Computed values

Task: estimate the HSEsol result for ZrNbAl (P63/mmc) (remark: without LO-TO splitting).
Answer: highest optical phonon frequency at Γ 360 1/cm

Q: What does N12 give for CrNi2Ag (P4/mmm) (at 10 GPa) (remark: without LO-TO splitting)?
A: The highest optical phonon frequency at Γ is 316 1/cm.

Task: estimate the DFT-r2SCAN result for Na4(CN)2(CN2) (I-42d) (remark: without LO-TO splitting).
Answer: highest optical phonon frequency at Γ 2138 1/cm

Task: estimate the DFT-r2SCAN result for Sr2ScTaO6 (R-3) (remark: without LO-TO splitting).
Answer: highest optical phonon frequency at Γ 840 1/cm

Q: What does PET-OMAD-S (machine-learned potential) give for TaNb3Au2 (Amm2) (fixed TaMo3Au2 cell) (remark: without LO-TO splitting)?
A: The highest optical phonon frequency at Γ is 240 1/cm.

Task: estimate the DFT-r2SCAN result for BiScMoO6 (P-31c) (remark: has imaginary modes; without LO-TO splitting).
Answer: highest optical phonon frequency at Γ 747 1/cm

Task: estimate the PET-OMAD-S (machine-learned potential) result for Cu3BiTe4 (C2/m) (remark: without LO-TO splitting).
Answer: highest optical phonon frequency at Γ 212 1/cm

Q: What does PET-OMAD-S (machine-learned potential) give for Cu2ZnSnS2Se2 (C2) (remark: without LO-TO splitting)?
A: The highest optical phonon frequency at Γ is 317 1/cm.

Task: estimate the DFT-r2SCAN result for Ag5AuF4 (Cm) (remark: without LO-TO splitting).
Answer: highest optical phonon frequency at Γ 294 1/cm

Task: estimate the DFT-r2SCAN result for Sr3(BO3)As (P63/mmc) (remark: without LO-TO splitting).
Answer: highest optical phonon frequency at Γ 1248 1/cm

Q: What does DFT-r2SCAN give for Fe3Al (Fm-3m) (-1% biaxial strain in the (001) plane) (remark: without LO-TO splitting)?
A: The highest optical phonon frequency at Γ is 361 1/cm.

Task: estimate the DFT-r2SCAN result for HgWO4 (C2/c) (remark: without LO-TO splitting).
Answer: highest optical phonon frequency at Γ 939 1/cm
Experiment gives HgWO4 (C2/c) a highest zone-centre phonon of 924 cm⁻¹ (powder, Raman scattering at ambient pressure).

Task: estimate the PET-OMAD-S+D3(BJ) (machine-learned potential) result for In3GaAl3P7 (R3m) (remark: without LO-TO splitting).
Answer: highest optical phonon frequency at Γ 460 1/cm

Q: What does SevenNet-0 (machine-learned potential) give for CaRh2TlPb (I4mm) (at 5 GPa) (remark: doubtful: it relaxed to a cell whose proportions differ from the given one's by over 8%; without LO-TO splitting)?
A: The highest optical phonon frequency at Γ is 209 1/cm.

Task: estimate the DFT-r2SCAN result for LaNiBi (F-43m) (remark: without LO-TO splitting).
Answer: highest optical phonon frequency at Γ 139 1/cm

Q: What does DFT-PBEsol give for Sc2AlGaN4 (C2/m) (-1.2% biaxial strain in the (001) plane) (remark: without LO-TO splitting)?
A: The highest optical phonon frequency at Γ is 674 1/cm.

Q: What does DFT-PBEsol give for LiKSO4 (I-4) (fixed LiAgSO4 cell) (remark: without LO-TO splitting)?
A: The highest optical phonon frequency at Γ is 1145 1/cm.

Q: What does rev-vdW-DF2 give for HfPo (P63/mmc) (remark: without LO-TO splitting)?
A: The highest optical phonon frequency at Γ is 135 1/cm.

Q: What does r2SCAN+rVV10 give for KAlTe2 (I4/mcm) (remark: without LO-TO splitting)?
A: The highest optical phonon frequency at Γ is 345 1/cm.

Q: What does r2SCAN+D3(BJ) give for C10H10Br2N2 (P-1) (at 2 GPa) (remark: without LO-TO splitting)?
A: The highest optical phonon frequency at Γ is 3243 1/cm.

Q: What does DFT-r2SCAN give for Rb2TeI6 (Fm-3m) (remark: without LO-TO splitting)?
A: The highest optical phonon frequency at Γ is 159 1/cm.

Task: estimate the DFT-r2SCAN result for CsKBr2 (R-3m) (at 3 GPa) (remark: without LO-TO splitting).
Answer: highest optical phonon frequency at Γ 154 1/cm

Q: What does HSE06+D3 give for BiSeBr (P21/m) (under +2.25% shear between [010] and [100]) (remark: without LO-TO splitting)?
A: The highest optical phonon frequency at Γ is 186 1/cm.
In the lab, BiSeBr (Pnma) shows a highest zone-centre phonon of 180 cm⁻¹ (film, Raman).

Task: estimate the r2SCAN+D3(BJ) result for SrAgPO4 (I-4) (fixed CaAgPO4 cell) (remark: without LO-TO splitting).
Answer: highest optical phonon frequency at Γ 1052 1/cm

Task: estimate the PET-OMat-S (machine-learned potential) result for VNbC2 (I41/amd) (remark: without LO-TO splitting).
Answer: highest optical phonon frequency at Γ 623 1/cm

Task: estimate the PET-OMAD-S (machine-learned potential) result for Sc2AuAl3 (P63/mmc) (remark: without LO-TO splitting).
Answer: highest optical phonon frequency at Γ 442 1/cm

Q: What does MACE-MPA-0 (machine-learned potential) give for ScSbSe (P4/nmm) (+1.5% strain applied along the [001] axis) (remark: without LO-TO splitting)?
A: The highest optical phonon frequency at Γ is 194 1/cm.

Task: estimate the DFT-r2SCAN result for Y3Mg2TiS8 (R-3m) (remark: without LO-TO splitting).
Answer: highest optical phonon frequency at Γ 360 1/cm

Task: estimate the r2SCAN+U result for ScSnMoO6 (P42nm) (remark: without LO-TO splitting).
Answer: highest optical phonon frequency at Γ 793 1/cm

Q: What does r2SCAN+rVV10 give for CuC2NH2Br (P-1) (remark: without LO-TO splitting)?
A: The highest optical phonon frequency at Γ is 3179 1/cm.

Task: estimate the SevenNet-l3i5 (machine-learned potential) result for Hf2GeN (P63/mmc) (+2.4% biaxial strain in the (0001) plane) (remark: without LO-TO splitting).
Answer: highest optical phonon frequency at Γ 403 1/cm

Q: What does DFT-HSE06 give for AuCu2SbS4 (I-42m) (remark: without LO-TO splitting)?
A: The highest optical phonon frequency at Γ is 355 1/cm.